First-principles data

At the PET-OMat-S (machine-learned potential) level, intermetallic CaAu$_{4}$In$_{2}$Sn (space group R$\bar{3}$m) shows a bulk modulus B$_{0}$ of 60 GPa.

At the hybrid DFT (HSE06) level, a S-for-Se substitution ($\mathrm{S_{Se}}$) in silver hexaselenohypodiphosphate (space group P2$_{1}$2$_{1}$2$_{1}$) (site at 0.24 0.2 0.79, multiplicity 4, Wyckoff letter a) shows a (0/2-) CTL above the VBM of 1.83 eV and a (0/2-) CTL below the CBM of 0.05 eV.

According to DFT (r2SCAN), intermetallic BaPt (space group P6$_{3}$/mmc) has a V/N of 30.5 A^3/atom. In the lab, BaPt (P63/mmc) shows a volume of 30.01 Å³/atom (293 K, diffraction).

According to DFT (r2SCAN), ordered In$_{2}$S$_{2}$Te$_{0.5}$Se$_{0.5}$ (space group Imm2) (sheared by +4.5% between the [010] and [001] axes) has a lowest Γ-point phonon frequency excluding acoustic modes (imaginary reported as negative) of 35.17 cm^-1, a mean electronic dielectric constant ε$_{∞}$ of 4.977 and a static refractive index n(0) averaged over directions of 2.231.

According to hybrid DFT (HSE06), RbTiSn2Cl8 (space group P-1, #2) has a highest Ti on-site moment magnitude within atom-centered spheres of 0.81 Bohr magnetons.

According to HSE06 + spin-orbit coupling, lanthanum tritelluride (space group Cmcm) has a c-axis Seebeck coefficient α$_{c}$ (undoped, T = 600 K) of -1 μV K⁻¹.

At the HSE06 + spin-orbit coupling level, electrons as charge carriers in Pb$_{2}$WO$_{5}$ (lead tungsten oxide) (space group C2/m) shows a peak thermoelectric power factor per relaxation time at 300 K of 6.2 ×10¹⁰ W/(m K² s), a peak thermoelectric power factor per relaxation time at 600 K of 14 ×10¹⁰ W/(m K² s) and a peak thermoelectric power factor per relaxation time at 900 K of 19 ×10¹⁰ W/(m K² s).

According to r2SCAN+rVV10, ScHBrCl (space group P6$_{3}$mc) has an upper limit of the phonon spectrum of 1275 cm^-1, a highest zone-center longitudinal optical phonon frequency of 1271 cm^-1, a ⟨ω$_{ph}$⟩ of 420 cm^-1, a Debye temp. (from avg. phonon frequency) of 806 K, a width of the widest forbidden frequency range between phonon bands of 593 cm^-1 and a zero-point energy (ZPE) of 78.2 meV per atom.

According to MS2, indium(III) chloride (space group C2/m) has a cell length a of 6.482 Å, a cell parameter along the b axis of 11.220 Å, a lattice constant c of 6.691 Å and an interaxial angle β of 108.04 °. Experimentally, it has a = 6.415, b = 11.09, c = 6.292 Å (229.99 K, X-ray diffraction, on the paper's own axes).

At the r2SCAN+rVV10 level, Fm-3m Au(110) on P63mc BeO(10-10) (remark: this method failed a lab check: work of separation) shows an ideal work of separation (W$_{sep}$) of 0.718 J m-2.

At the DFT (LDA) level, Hf$_{2}$ZrS$_{4}$Se$_{2}$ (space group Cm) (remark: doubtful) shows a CBM effective mass of 0.51 m_0.

According to DFT (r2SCAN), intermetallic Zr$_{6}$VZn$_{5}$ (space group Cmmm) has a maximum integrated spin magnetization within an atomic sphere of 2.19 Bohr magnetons.

According to DFT (r2SCAN), intermetallic Y$_{2}$NiPd$_{3}$Al$_{4}$ (space group P$\bar{4}$m2) has a DOS at the Fermi level of 0.67 per eV per atom.

According to r2SCAN+U, LiV(SO$_{4}$)$_{2}$ (space group P1) has a V/N of 12.4 A^3/atom.

According to hybrid DFT (HSE06), MgNiPtZn (space group F-43m) has a calculated E$_{g}$ of 0.00 eV.

According to DFT (r2SCAN), nickel disulfide (space group Pnnm) has a formation energy of -0.42 eV atom⁻¹. In the lab, NiS2 (Pa-3) shows a formation enthalpy of -140 kJ/mol (298 K).